Formula; Space group; experimental value; Theory; Volume per atom [Å³/atom]
ThHfIr2; P21/m; -; r2SCAN; 20.6
Ca2CuBe2As3; P3m1, No. 156; -; r2SCAN+rVV10; 18.6
MgV2H7; R-3m, No. 166; -; PBE; 6.1
KLi5P2; R-3m, No. 166; -; r2SCAN; 17.0
Tl2SnS3; Cmcm; Tl2SnS3 (C2/m): volume 27.15 Å³/atom (diffraction); PBE; 29.6
LiMg2N; P63/mmc, No. 194; -; PBE; 16.1
SrAgTeF; P4/nmm, No. 129; -; r2SCAN+rVV10; 22.3
MoCu2Al; F-43m; -; PBEsol; 13.2
NbWC2; P-6m2, No. 187; -; r2SCAN; 11.0
CsRb3Br4; Pm-3m, No. 221; -; LDA; 38.8
YF3; P63/mmc; YF3 (Pnma): volume 11.96 Å³/atom (diffraction); HSE06; 11.6
W4Mo4C3; P2/m; -; r2SCAN; 13.1